{"compound": "Cu4BaAs2", "space_group": "#65", "method": "DFT-PBEsol", "volume [Å³ per atom]": 17.7, "observed": "Cu4BaAs2 (R-3m): volume 18.09 Å³/atom (diffraction)"}